Computed values

With r2SCAN+rVV10, we obtain for monoclinic CrTeSe [P2$_{1}$/m, no. 11] a volume of 23 Å³ per atom.
Calculations on monoclinic Ag$_{4}$Zr$_{2}$Se$_{3}$S$_{3}$ [Cm, no. 8] with HSE06 hybrid DFT yield a volume of 24 Å³ per atom.
With r2SCAN meta-GGA, we obtain for tetragonal inverse spinel Mg$_{2}$SnO$_{4}$ a volume of 12 Å³ per atom.
With r2SCAN meta-GGA, we obtain for Ca2IrPdSn4 [Amm2] a volume of 23 Å³ per atom.
With r2SCAN+D3(BJ), we obtain for tetragonal MgHg$_{2}$Te$_{3}$ [I-4m2, no. 119] a volume of 34 Å³ per atom.
Calculations on trigonal PbHgSSe [P3m1, no. 156] with MACE-MPA-0 (machine-learned potential) yield a volume of 33 Å³ per atom.
With DFT (PBEsol), we obtain for cubic MgYPd$_{4}$ [F-43m, no. 216] a volume of 17 Å³ per atom.
With DFT (PBEsol), we obtain for rhombohedral BaLaPSe [R3m, no. 160] a volume of 31 Å³ per atom.
Calculations on cubic SrZnYTaO$_{6}$ [F-43m, no. 216] with SevenNet-0 (machine-learned potential) yield a volume of 13 Å³ per atom.
With HSE06+D3(BJ), we obtain for trigonal In$_{2}$Bi$_{2}$Se$_{5}$ [P-3m1, no. 164] (-3% isotropic strain within the (0001) plane) a volume of 25 Å³ per atom.
Calculations on ScSI [Pmmn] with r2SCAN+rVV10 yield a volume of 29 Å³ per atom.
With r2SCAN meta-GGA, we obtain for BaO [F-43m] a volume of 26 Å³ per atom.
Calculations on rhombohedral Pb$_{2}$EuSbO$_{6}$ [R-3, no. 148] with r2SCAN meta-GGA yield a volume of 15 Å³ per atom.
With DFT-LDA, we obtain for trigonal CsKPdC$_{2}$ [P3m1, no. 156] a volume of 25 Å³ per atom.
With r2SCAN+rVV10, we obtain for SnGe3Se3Te [Pm] a volume of 26 Å³ per atom.
Calculations on InSe [Pnnm] with DFT-LDA (remark: doubtful: it relaxed to a cell whose proportions differ from the given one's by over 8%) yield a volume of 25 Å³ per atom.
With MACE-MPA-0 (machine-learned potential), we obtain for V3Al [P4/mmm] (-2.4% biaxial strain in the (100) plane) a volume of 14 Å³ per atom.
With r2SCAN meta-GGA, we obtain for monoclinic Sr$_{2}$AmOsO$_{6}$ [P2$_{1}$/c, no. 14] a volume of 14 Å³ per atom.
Calculations on orthorhombic W$_{3}$Mo$_{5}$ [Imm2, no. 44] with DFT (PBEsol) yield a volume of 15 Å³ per atom.
Calculations on tetragonal Sn$_{5}$S$_{2}$Se$_{3}$ [I4/mmm, no. 139] with r2SCAN meta-GGA yield a volume of 26 Å³ per atom.
With r2SCAN meta-GGA, we obtain for CuGe53 [F-43m] a volume of 23 Å³ per atom.
With HSE06 hybrid DFT, we obtain for tetragonal Rb$_{2}$CdF$_{2}$Cl$_{2}$ [I4/mmm, no. 139] a volume of 24 Å³ per atom.
With r2SCAN meta-GGA, we obtain for orthorhombic Sc$_{3}$Ni$_{4}$P$_{4}$ [Immm, no. 71] a volume of 13 Å³ per atom.
Calculations on rhombohedral GeSi$_{8}$C [R3m, no. 160] (at a pressure of 8 GPa) with MACE-MPA-0 (machine-learned potential) yield a volume of 17 Å³ per atom.
When LiAlO2 (P41212) is measured, the volume is 10.52 Å³/atom (diffraction). Calculations on alpha-LiAlO$_{2}$ [R-3m, no. 166] with HSE06 hybrid DFT yield a volume of 8 Å³ per atom.
Calculations on TiCoBi [F-43m] with TPSSh yield a volume of 18 Å³ per atom.
Calculations on tetragonal Ta$_{4}$CoB [P4/mcc, no. 124] with r2SCAN meta-GGA yield a volume of 14 Å³ per atom.
With r2SCAN meta-GGA, we obtain for monoclinic YB$_{5}$O$_{9}$ [P2$_{1}$/c, no. 14] a volume of 9 Å³ per atom.
In the lab, MgCu2 (Fd-3m) shows a volume of 14.42 Å³/atom (diffraction). With PBEsol, at 300 K with vibrations, on the crystal relaxed again in that, we obtain for MgCu2 [Fd-3m] a volume of 14 Å³ per atom.
With r2SCAN meta-GGA, we obtain for cubic ScMgZrIr [F-43m, no. 216] a volume of 19 Å³ per atom.
Calculations on pyrochlore Tl$_{2}$Mn$_{2}$O$_{7}$ with r2SCAN meta-GGA yield a volume of 11 Å³ per atom.
In experiments on unstrained URh2Si2 (I4/mmm), the volume is 16.10 Å³/atom (diffraction). With DFT (PBEsol), we obtain for URh2Si2 [I4/mmm] (+1.2% biaxial strain in the (110) plane) a volume of 16 Å³ per atom.